With PBEsol, we obtain for La2InSi2 (Immm) an atomic volume of 24.2 Å³ per atom.
With rev-vdW-DF2, we obtain for InBi2Te4 (R-3m) (R-3m site ordering, fraction of unlike pairs = 40%) an atomic volume of 33.3 Å³ per atom.
With r²SCAN, we obtain for Li13Cr3Mn2Si10HF10 (P4/mmm) an atomic volume of 9.9 Å³ per atom.
With MACE-MPA-0+D3(BJ) (machine-learned potential), we obtain for ordered In0.75Al0.25As0.5Sb0.5 (P3m1) (P = 4 GPa) an atomic volume of 28.0 Å³ per atom.
Calculations on VO2 (P42nm) with r²SCAN yield an atomic volume of 9.8 Å³ per atom. In experiments on VO2 (P21/c), the volume is 9.84 Å³/atom (diffraction).
Calculations on ordered Ga0.75Al0.25P0.5Sb0.5 (R3m) with LDA yield an atomic volume of 23.8 Å³ per atom.
Calculations on ordered Mg0.5Cd0.25Hg0.25S0.5Se0.5 (Pmm2) ((010)-plane biaxial strain: -1.5%) with PET-MAD-S 1.6 (machine-learned potential) yield an atomic volume of 25.5 Å³ per atom.
With optB86b-vdW, we obtain for AgPt (P4/mmm) (1/1 superlattice) an atomic volume of 16.1 Å³ per atom.
With r²SCAN, we obtain for BaAu2Zn6 (P4/mmm) an atomic volume of 18.9 Å³ per atom.
Calculations on ThOsB4 (Cmmm) (non-spin-polarized) with r2SCAN+rVV10 yield an atomic volume of 11.0 Å³ per atom.
Calculations on Na4FeAl3O8 (P1) with r2SCAN+U yield an atomic volume of 12.6 Å³ per atom.
With r²SCAN, we obtain for ordered ZnTe0.5S0.5 (Cm) an atomic volume of 23.8 Å³ per atom.